Within r²SCAN, SrNi3Zn6 in R3m is found to have a volume of 15.3 Å³/atom. Within HSE, TiVZn4 in F-43m (remark: not the ground state) is found to have a volume of 15.0 Å³/atom. YMg4Ag5 in P4/mmm, no. 123 was studied in r²SCAN, where its volume equals 19.2 Å³/atom. Within HSE, AlRuGa in Cmcm, no. 63 is found to have a volume of 13.7 Å³/atom. Within r²SCAN+rVV10, LiBeSb in P63mc is found to have a volume of 16.8 Å³/atom. In experiments on it, the volume is 16.78 Å³/atom (diffraction). Within DFT-LDA, Cu2HgPbTe4 in I-42m, no. 121 is found to have a volume of 29.7 Å³/atom. Mg3Cd3SeSTe4 in Cm was studied in GGA-PBEsol, where its volume equals 30.6 Å³/atom. Within EAM (force field), Ti4Co7Ni in P2/m, no. 10 is found to have a volume of 13.1 Å³/atom. Within r²SCAN, Sr3MgC8 in Cm, no. 8 is found to have a volume of 17.7 Å³/atom. Within MACE-MPA-0 (machine-learned potential), SrPdP in I4_1md, no. 109 (-1% uniaxial strain parallel to [100]) is found to have a volume of 22.0 Å³/atom. Within r²SCAN, KGdCuO3 in C2/m, no. 12 is found to have a volume of 14.4 Å³/atom. MoWCo4Ni2 in Cmmm (+1.2% biaxial strain in the (010) plane) was studied in MACE-MPA-0 (machine-learned potential), where its volume equals 11.8 Å³/atom. Within r²SCAN+rVV10, Cs2Sc2Sb2S in I4/mmm, no. 139 is found to have a volume of 33.4 Å³/atom. Within HSE, lithium thiophosphate in P-43m, no. 215 is found to have a volume of 27.0 Å³/atom. Within DFT-LDA, AlGa3N2P2 in P3m1, no. 156 is found to have a volume of 15.3 Å³/atom. TiFeCoGe in F-43m, no. 216 was studied in r²SCAN, where its volume equals 12.2 Å³/atom. Y5SnSe5 in C2/m, no. 12 was studied in r²SCAN+rVV10, where its volume equals 27.0 Å³/atom. Within GGA-PBEsol, YSc2InN in P4/mmm, no. 123 (+1.5% uniaxial strain parallel to [110]) is found to have a volume of 18.9 Å³/atom. Within r²SCAN+rVV10, CsK2CaBr5 in Immm, no. 71 is found to have a volume of 37.6 Å³/atom. Within r²SCAN, FeCo2 in I4/mmm, no. 139 is found to have a volume of 11.2 Å³/atom. PdAuAg2 in P-3m1, no. 164 was studied in MACE-MPA-0 (machine-learned potential), where its volume equals 20.9 Å³/atom. Within r²SCAN+rVV10, CuFe2O2F4 in P4_2/mnm, no. 136 is found to have a volume of 10.8 Å³/atom. NbCoNiRu in Pmmm was studied in r²SCAN, where its volume equals 13.0 Å³/atom. Y2Sc5N7 in C2/m, no. 12 was studied in PET-MAD-S 1.6 (machine-learned potential), where its volume equals 12.3 Å³/atom. ZrTa2Nb in P4/mmm, no. 123 was studied in r²SCAN, where its volume equals 19.3 Å³/atom. Within SevenNet-0 (machine-learned potential), Cd3ZnSeTe3 in R3m, no. 160 (-0.75% (10-10) biaxial strain) is found to have a volume of 32.8 Å³/atom. V3MoGe8 in Immm, no. 71 was studied in GGA-PBEsol, where its volume equals 14.5 Å³/atom. Hg2SiSe4 in I4_1/a, no. 88 was studied in r²SCAN+rVV10, where its volume equals 30.4 Å³/atom. BaMgCu2 in R-3m, no. 166 was studied in HSE, where its volume equals 25.6 Å³/atom. Within rev-vdW-DF2, copper disulfide in R3m, no. 160 is found to have a volume of 19.9 Å³/atom. Measurements on CuS2 (P21) find a volume of 15.46 Å³/atom (293 K, diffraction). Within r²SCAN, HfTiIr4Zn2 in I-4m2 (-0.8% biaxial strain in the (001) plane) is found to have a volume of 14.8 Å³/atom. Within r²SCAN, Zn(HSeO3)2 in P21/c is found to have a volume of 12.0 Å³/atom.